{"compound": "monoclinic Cl1 In1 Sc2 Se4", "space_group": "C2/m, monoclinic", "method": "DFT-PBEsol", "remark": "doubtful: the gap is so narrow that the bands may be inverted", "electron band mass [m_e]": 0.34}
{"compound": "monoclinic InAl3P4 (indium aluminum phosphide)", "space_group": "Cm, monoclinic", "system": "(010)-oriented surface, 9.8 Å film", "method": "HISS", "surface ionization energy [eV]": 6.37}
{"compound": "Th2S3-type Ti2O3", "space_group": "Pnma, orthorhombic", "method": "r2SCAN+U", "E_form [eV/atom]": -3.08, "experiment": "Ti2O3 (β, R-3c): formation enthalpy -1520.9 kJ/mol, or -3.1526 eV/atom (298 K)"}
{"compound": "tetragonal Ta4Co4Si7 (tantalum cobalt silicide)", "space_group": "I4/mmm, tetragonal", "method": "DFT (r2SCAN)", "E_form [eV/atom]": -0.58}
{"compound": "BaMn(SO4)2", "space_group": "R-3", "method": "hybrid DFT (HSE06)", "highest Mn on-site moment magnitude within atom-centered spheres [μB]": 4.33}
{"compound": "orthorhombic La2CuSn3 intermetallic", "space_group": "Fmmm, orthorhombic", "method": "DFT (r2SCAN)", "electron occupation of the 5s subshell per tin atom": 1.3, "Sn 5s-band center vs. EF (occupied states) [eV]": -7.94, "electron occupation of the 5p subshell per tin atom": 2.9, "Sn 5p-band center vs. EF (occupied states) [eV]": -2.70}
{"compound": "cubic Li4 Os4 Pb1 Sn3 V4", "space_group": "P-43m, cubic", "method": "DFT (r2SCAN)", "volume per atom [Å^3/atom]": 15.0}
{"compound": "rhombohedral C8 Pb1 Si7", "space_group": "R3m, rhombohedral", "method": "DFT (r2SCAN)", "volume per atom [Å^3/atom]": 11.2}
{"compound": "ScTi2Mn", "space_group": "Pmmn", "method": "DFT (r2SCAN)", "calculated density [g/cc]": 4.38, "energy relative to competing phases [meV/atom]": 21, "cohesion energy [eV/atom]": 4.20, "total DOS at the Fermi energy [per eV per atom]": 0.44}
{"compound": "tetragonal Br5 Cl2 Cs3 Hg2", "space_group": "I4/mmm, tetragonal", "method": "r2SCAN+rVV10", "average QTAIM atomic volume of Cs [Å³]": 39.5, "average QTAIM atomic volume of Hg [Å³]": 20.2, "average QTAIM atomic volume of Br [Å³]": 35.3, "average QTAIM atomic volume of Cl [Å³]": 38.2}
{"compound": "monoclinic CoPtS4 (cobalt platinum sulfide)", "space_group": "P2/m, monoclinic", "method": "r2SCAN+rVV10", "single-crystal elastic constant C44 [GPa]": 76.0, "single-crystal elastic constant C55 [GPa]": 24.1, "single-crystal elastic constant C66 [GPa]": 26.7, "single-crystal elastic constant C15 [GPa]": 0.2, "single-crystal elastic constant C25 [GPa]": -10.6, "single-crystal elastic constant C35 [GPa]": 10.5}
{"compound": "HfSe1.926O0.074", "space_group": "P-3m1", "system": "random alloy", "method": "hybrid DFT (HSE06)", "remark": "The cell didn't keep the structure that is given, since its atoms moved up to 0.9 Å from their sites, so its values are those of a distorted form", "Ec(M) − E_VBM [eV]": 1.39}
{"compound": "orthorhombic AlF3 (aluminum fluoride)", "space_group": "Cmcm, orthorhombic", "system": "Ti-for-Al substitution, site 8d at 0.25 0.25 0", "method": "r2SCAN with HSE06 band edges", "free-to-bound emission linewidth at 300 K (hole capture in charge state 0) [eV]": 0.90}
{"compound": "CaAg2Zn2", "space_group": "I4/mmm", "method": "DFT (r2SCAN)", "calcium electric field gradient (Vzz) [×10²¹ V/m²]": 0.52, "electric field gradient asymmetry η at the calcium nucleus": 0.00, "Ca NQCC (absolute value) [MHz]": 0.518, "highest ν_NQR(Ca) [MHz]": 0.111, "zinc electric field gradient (Vzz) [×10²¹ V/m²]": -2.58, "electric field gradient asymmetry η at the zinc nucleus": 0.00}
{"compound": "tetragonal Cu2GaAlSe4 (copper gallium aluminum selenide)", "space_group": "I-42m, tetragonal", "system": "at 600 K", "method": "DFT (r2SCAN)", "cutoff frequency for 50% of the phonon heat transport in 100 nm grains [cm^-1]": 47, "cutoff frequency for 90% of the phonon heat transport in 100 nm grains [cm^-1]": 98}
{"compound": "triclinic KCoFe2Br8 (potassium cobalt iron bromide)", "space_group": "P1, triclinic", "method": "r2SCAN+U+rVV10", "Nv at 300 K [per cm³]": 4e+20, "valence-band separation Ev1 − Ev2 within the VBM spin channel [eV]": 0.67, "ΔE to VB top of opposite spin [eV]": 0.41}
{"compound": "orthorhombic K2C3O3N3H", "space_group": "Cmcm, orthorhombic", "method": "DFT (r2SCAN)", "Froehlich coupling parameter of the electron polaron": 10.1, "hole Fröhlich coupling constant": 13.1, "average ħω_LO [meV]": 38}
{"compound": "tetragonal Ba1 Ga1 Hg1 Li1 Po4", "space_group": "I-4, tetragonal", "method": "HSE06+D3", "E_form [eV/atom]": -0.70}
{"compound": "zinc-blende InP", "space_group": "F-43m", "system": "Be on In's site next to O on P's site", "method": "hybrid DFT (HSE06)", "Eb (positive if bound) for p-type limit, EF = Ev [eV]": 1.36, "Eb (positive if bound) for EF = Ev + Eg/2 [eV]": 0.75, "Eb (positive if bound) for n-type limit, EF = Ec [eV]": 0.54, "Eb (positive if bound) for neutral defects [eV]": 1.89}
{"compound": "monoclinic Ba2 Ca3 N6 Si2", "space_group": "C2/m, monoclinic", "method": "PBEsol ΔSCF, scaled to measurement", "est. first 4f-to-5d transition energy of Ce(III) in absorption [eV]": 1.83}
{"compound": "orthorhombic Mg2LaY2 intermetallic", "space_group": "Cmcm, orthorhombic", "system": "(001)-oriented surface, 8.2 Å film", "method": "DFT (r2SCAN)", "workfunction [eV]": 3.39}
{"compound": "cubic YCo4Ga intermetallic", "space_group": "F-43m, cubic", "method": "DFT (r2SCAN)", "unscreened Drude plasma energy [eV]": 3.72, "lowest plasmon excitation energy [eV]": 14.99, "solar energy absorption of an opaque layer [%]": 40, "VLT (10 nm film) [%]": 19, "interband ε2 averaged over 800–2500 nm": 44}
{"compound": "cubic BAs", "space_group": "F-43m", "system": "+2% uniaxial strain along [001]", "method": "DFT (r2SCAN)", "remark": "without LO-TO splitting", "highest optical phonon frequency at Γ [cm^-1]": 691, "experiment": "unstrained BAs (zinc blende, F-43m): highest zone-centre phonon 698 cm⁻¹ (single crystal, 294 K, Raman spectroscopy)"}
{"compound": "tetragonal Na6PbO5 (sodium lead oxide)", "space_group": "I4mm, tetragonal", "method": "DFT (r2SCAN)", "largest longitudinal piezoelectric stress constant [C/m2]": 0.47, "longitudinal d_max [pC/N]": 5.4, "max. piezo charge constant d (shear mode) [pC/N]": 4.8, "hydrostatic charge coefficient dh (absolute value) [pC/N]": 3.5, "longitudinal piezoelectric g constant maximised over direction [mV m/N]": 68.7, "maximum thickness-mode electromechanical coupling coefficient k_t² [%]": 2.8}